What is the electron affinity of tin? It is 1.11 eV. The electron affinity of platinum is 2.13 eV. For hydrogen, the electron affinity is 0.75 eV. The electron affinity of germanium is 1.23 eV. The measured electron affinity of lanthanum is 0.56 eV. Radon has no positive electron affinity: its atomic anion is unbound.